Computed values

formula; symmetry; system; expt.; theory; remark; highest zone-center phonon frequency [cm-1]
Sr3ZnIrO6; C2/c; -; -; r²SCAN; "has imaginary modes; without LO-TO splitting"; 657
Hg₈S₇Se; P3m1; -; -; r²SCAN; without LO-TO splitting; 281
Ga₅AlPAs₅; P3m1; -; -; GGA-PBEsol; without LO-TO splitting; 374
VIr3; Pm-3m; -; -; rVV10; without LO-TO splitting; 176
Rb₃CuI₂; Immm; constrained to the Rb₃AuI₂ lattice; -; r²SCAN; without LO-TO splitting; 87
Ti₄CoPd; Cmmm; -; -; PET-OMat-S (machine-learned potential); without LO-TO splitting; 308
CuMn₂InS₄; I-42m; -; -; SevenNet-0 (machine-learned potential); without LO-TO splitting; 277
In₃AlO₆; P-6m2; uniaxial strain ε = -0.8% along [11-20]; -; r²SCAN; without LO-TO splitting; 762
SrLa₄ON₄; I4/m; -; -; r²SCAN; "has imaginary modes; without LO-TO splitting"; 403
MnZrS₃; P2₁/m; -; -; r²SCAN; without LO-TO splitting; 362
Nb₅N₆; P6₃/mcm; -; -; r²SCAN; without LO-TO splitting; 666
BaMnZnF₆; P312; -; -; MACE-MPA-0 (machine-learned potential); without LO-TO splitting; 404
Al₂PSb; R3m; uniaxial strain ε = +0.75% along [0001]; -; MACE-MPA-0 (machine-learned potential); without LO-TO splitting; 412
8H-silicon carbide; -; -; SiC (3-layer polytype, F-43m): highest zone-centre phonon 795 cm⁻¹ (Raman); r²SCAN; without LO-TO splitting; 964
Hf2Zr3S7Se3; Cm; -; -; SevenNet-0+D3(BJ) (machine-learned potential); without LO-TO splitting; 325
CaMg₂P₂; P-3m1; -3.6% [0001] uniaxial strain, lateral dimensions fixed; -; r²SCAN; without LO-TO splitting; 337
Nd₄FeOS₆; P6₃mc; -; -; r²SCAN; "has imaginary modes; without LO-TO splitting"; 420
Nb₂Co₂AlSb; I-42d; -; -; r²SCAN; without LO-TO splitting; 358
Sr2ZnWO6; I4/m; -; Sr2ZnWO6 (P21/c): highest zone-centre phonon 855 cm⁻¹ (powder, Raman); r²SCAN; without LO-TO splitting; 846
Mg₂NiTa₂O₈; C2/c; -; -; r2SCAN+U; without LO-TO splitting; 865
zinc blende ZnS; -; -; highest zone-centre phonon 278 cm⁻¹ (at 16 K, by Raman scattering); PBE0; without LO-TO splitting; 272
V2Cu; Fmmm; on the lattice of V2Pd; -; r2SCAN+SOC; without LO-TO splitting; 283
Sr₂Cu₃Ge; R-3m; -; -; SevenNet-l3i5 (machine-learned potential); without LO-TO splitting; 145
wurtzite MgSe; P63mc; -4.5% biaxial strain in the (10-10) plane, other dimensions held; -; HSE; without LO-TO splitting; 325
γ-H₄NBr; -; uniaxial strain ε = -0.75% along [100]; unstrained H4NBr (phase II, disordered cubic (CsCl type), P-43m): highest zone-centre phonon 3135 cm⁻¹ (single crystal, 300 K, F2 N-H stretch (nu3), highest Raman-active fundamental, Raman scattering); PBEsol+D3; without LO-TO splitting; 3089
Mn₃B; I-42m; -; -; MACE-MPA-0 (machine-learned potential); without LO-TO splitting; 536
AlCoNiCu; Pmmm; -; -; HSE; "doubtful; without LO-TO splitting"; 326
Nb₄Ni; Fmmm; pressure: 4 GPa; -; GGA-PBEsol; without LO-TO splitting; 259
TeS; P1; -; -; r2SCAN+rVV10; without LO-TO splitting; 421
Sr₂B₂S₅; P1; -; -; r2SCAN+rVV10; without LO-TO splitting; 933
Sr₃Ga₃Ge₂NbO₁₄; P321; -; -; r²SCAN; without LO-TO splitting; 830
ZrCuGe; I4/mmm; -; -; PET-OMat-S (machine-learned potential); without LO-TO splitting; 245